## TaCrPtO6 [P42nm]
r²SCAN+U results
effective mass of electrons: 0.95 m0

## α-Bi
r²SCAN+rVV10, at 300 K with vibrations results
r2SCAN volume at room temperature including vibrational effects: 35.91 Å3/atom
experiment: volume 35.39 Å³/atom (diffraction)

## CuNbP2O8 [P21/m]
DFT-r2SCAN results
11 component of the elastic stiffness tensor in Voigt notation: 96.4 GPa
12 component of the elastic stiffness tensor in Voigt notation: -6.0 GPa
13 component of the elastic stiffness tensor in Voigt notation: 36.1 GPa
22 component of the elastic stiffness tensor in Voigt notation: 120 GPa
23 component of the elastic stiffness tensor in Voigt notation: -6.3 GPa
33 component of the elastic stiffness tensor in Voigt notation: 92.8 GPa

## ZnAuY [P63/mmc]
DFT-r2SCAN results
unscreened intraband plasma energy: 5.03 eV
minimum Drude plasma frequency over polarization directions: 4.85 eV
first (lowest) plasmon energy: 12.65 eV
Q_LSP (−ε′/ε″) at 633 nm: 0.62
absorptance averaged over the solar spectrum in the opaque limit: 35 %
luminous transmittance of a 10 nm thick film: 40 %

## SnTlCsCl4 [I4mm]
DFT-r2SCAN results
non-SOC r2SCAN band gap: 1.86 eV

## Ni4YSi(100) surface [Cmmm], ISPIN = 1
DFT-r2SCAN results
specific surface energy: 2.13 J/m^2

## GaPt6V [P4/mmm]
DFT-r2SCAN results
maximum ρλ over the transport axes: 21.4 ×10⁻¹⁶ Ω m²

## ordered LiTa0.5Nb0.5O3 [R3], Ti substituting for Ta (TiTa)
r²SCAN with HSE06 band edges results
spectral width of the emission at room temperature (e⁻ capture, initial q = 0): 0.71 eV

## V3As2 [P4/m], neutral vanadium vacancy (Vac_{V}), Wyckoff 2e, x = 0, y = 0.5, z = 0, vanadium-rich growth conditions
DFT-r2SCAN results
energy of formation: 0.99 eV

## Al3CuSe5 [P1]
DFT-r2SCAN results
strongest IR peak position: 340 cm^-1
integrated IR intensity (strongest peak): 465 km/mol
total infrared intensity: 2744 km/mol
maximum polar-mode LO frequency ω_LO: 424 cm^-1

## Pb2AlHf5, (101)-oriented film, thickness ≈ 7 Å, Sn substituted for the outermost Pb
TM results
density of electronic states g(E) within roughly 0.2 eV on either side of the Fermi level: 0.908 states/eV per atom

## HoTlO2 [R-3m]
DFT-r2SCAN results
formation energy: -2.61 eV/atom

## CdAt2 [R-3m], neutral Cd vacancy (VCd) (site 1 of 2), simulation box of 24 atoms
mBJ results
net spin magnetic moment per cell: 2 Bohr magnetons
maximum atom-resolved spin moment: 0.289 Bohr magnetons

## GaAuMgLa [F-43m]
DFT-r2SCAN results
free-carrier plasma frequency: 5.41 eV
r.m.s. Fermi speed: 8.36 ×10⁵ m/s
product of resistivity and mean free path: 14.3 ×10⁻¹⁶ Ω m²

## SnZnMgSe4 [I-4]
r²SCAN+rVV10 and r²SCAN results
effective longitudinal optical phonon frequency: 28 meV

## AlZn2Zr3 [Cmmm]
DFT-r2SCAN results
shortest Zr–Zn distance: 2.87 Å
shortest Zr–Al distance: 2.90 Å

## ZrS3 [P21/m]
DFT-HSE06 results
theoretical direct band gap: 2.06 eV
experiment: smallest direct gap 2.57 eV (ZrSe3 type, single crystal, E perpendicular to b, optical absorption)

## InGaN2 [P-4m2]
N12 results
theoretical band gap: 0.52 eV
experiment: In0.5Ga0.5N (alloy, wurtzite, P63mc): band gap 1.75 eV (film, 295 K, optical absorption)

## glassy 78ZnO–22In2O3 (mol%)
r²SCAN+rVV10 results
remark: a learned potential made the glass
optical dielectric constant: 4.54
relative permittivity ε_r (static): 14.8

## Co2MgS4 [Fd-3m]
DFT-r2SCAN results
theoretical direct band gap: 1.31 eV

## Si5Se5S [Cm]
SOGGA results
formation energy: -0.15 eV/atom

## RuMg2LaSr [P4/mmm]
DFT-r2SCAN results
unscreened intraband plasma energy: 4.42 eV
minimum Drude plasma frequency over polarization directions: 3.47 eV
first (lowest) plasmon energy: 12.47 eV
absorptance averaged over the solar spectrum in the opaque limit: 43 %
luminous transmittance of a 10 nm thick film: 42 %
hyperbolic window width: 0.00 eV

## ZrLiCsS3 [Cmcm]
DFT-r2SCAN results
Pugh's ratio B/G: 1.45
speed of longitudinal sound waves: 4.43 km s⁻¹
S-wave velocity V_S: 2.66 km s⁻¹
Debye sound velocity v_D: 2.94 km s⁻¹
θ_Debye: 301 K
theoretical minimum κ_L: 0.64 W/m-K

## Al2Fe [Fd-3m]
DFT-r2SCAN results
L* (CIELAB colour): 77
a* value: 0.00
colour coordinate b*: 6
C*_ab: 6